Sr2H2ICl (P4mm) / DFT-HSE06 / theoretical band-gap energy 4.73 eV
CaAl2Si2-type BaMg2As2 / DFT-r2SCAN / theoretical band-gap energy 1.44 eV
CsGeBr2Cl (Cmc21) / r²SCAN+rVV10 / ρ 3.90 g/cm^3 / formation energy with respect to competing phases 28 meV atom⁻¹ / cohesive energy E_c 3.16 eV atom⁻¹
α-Ta2C (P-3m1, no. 164), at a pressure of 9 GPa / DFT-PBEsol / bulk elastic modulus 311 GPa
CaPd3C (Pm-3m, no. 221) / DFT-r2SCAN / net magnetization 0.00 μ_B/atom
RbNbO3 (R3m, no. 160) / DFT-r2SCAN / theoretical band-gap energy 3.05 eV
CaSn2N2 (P-3m1) / DFT-r2SCAN / ΔE_f -0.39 eV atom⁻¹
AgInTe2 (I-42d, no. 122) / optB88-vdW / volume per atom 35.7 A^3/atom; vs measured: volume = 33.02 Å³/atom (diffraction)
Mn4AsCl5 (P-1, no. 2) / r²SCAN+U+rVV10 / ρ 3.36 g/cm^3 / formation energy with respect to competing phases 40 meV atom⁻¹
MoTaW2 (P4/mmm, no. 123) / DFT-r2SCAN / ΔE_f -0.08 eV atom⁻¹
double perovskite Ba2MnWO6 (Fm-3m, no. 225) / DFT-HSE06 / site magnetic moment (max.) 4.25 Bohr magnetons / saturation magnetization 0.00 T; vs measured: ordered moment = 4.5 μB (cubic double perovskite, for Mn, 2 K, neutron powder diffraction)
Ti3O5, (001)-oriented film, t ≈ 10 Å, outermost Ti atoms replaced with W / DFT-HSE06 / theoretical band-gap energy 0.00 eV
cubic Ca3AsN / DFT-PBEsol / net magnetization 0.00 μ_B/atom
CsAgAu2S2 (C2/m) / DFT-r2SCAN / ρ 6.38 g/cm^3 / formation energy with respect to competing phases -10 meV atom⁻¹ / cohesive energy E_c 3.29 eV atom⁻¹
Fe3Al2Ge (P6/mmm, no. 191) / DFT-r2SCAN (remark: the magnetic order is undecided) / net magnetization 0.94 μ_B/atom
Na3TaS4 (I-43m, no. 217) / DFT-r2SCAN / net magnetization 0.00 μ_B/atom